First-principles data

Compound & Symmetry & System & Method & Result & experiment \\
\hline
AgPbBiSe3 & Imm2 & - & HSE06 & calculated minimum direct band gap 0.18 eV & AgPbBiSe3 (cubic, Fm-3m): band gap = 0.48 eV \\
Ba2HgS5 & Pnma & geometry from r2SCAN plus rVV10 nonlocal correlation & G0W0@r2SCAN & calculated minimum direct band gap 3.27 eV & - \\
TaV2O6 & P41 & - & r2SCAN+U & calculated minimum direct band gap 0.57 eV & - \\
AgBiP2S6 & P-1 & geometry from r2SCAN plus rVV10 nonlocal correlation & CAM-B3LYP & calculated minimum direct band gap 4.75 eV & band gap = 1.7 eV (powder, 295 K, diffuse reflectance) \\
CsCoFeO4 & Pna21 & - & HSE06 & calculated minimum direct band gap 2.58 eV; density ρ 4.00 g/cc; energy above the lowest-energy combination of other phases 33 meV/atom & - \\
orthorhombic K2SO4 & - & - & HSE06 & calculated minimum direct band gap 7.14 eV & - \\
PbPd2TiO5 & P21/c & - & r2SCAN & calculated minimum direct band gap 0.62 eV & - \\
Na2Sc2USe6 & C2/m & - & r2SCAN+rVV10 & calculated minimum direct band gap 0.90 eV; calculated E_g^SOC 0.71 eV & - \\
ordered inverse spinel Zn2SnO4 & P4122 & - & HSE06 & calculated minimum direct band gap 3.30 eV & - \\
calcite-type FeBO3 & R-3c & - & HSE06 & calculated minimum direct band gap 3.69 eV & - \\
TiSn2V3(PO4)6 & P1 & - & HSE06 & calculated minimum direct band gap 1.88 eV; calculated E_g^SOC 1.86 eV & - \\
NaYAs4O12 & C2/c & - & r2SCAN+rVV10 & calculated minimum direct band gap 3.76 eV & - \\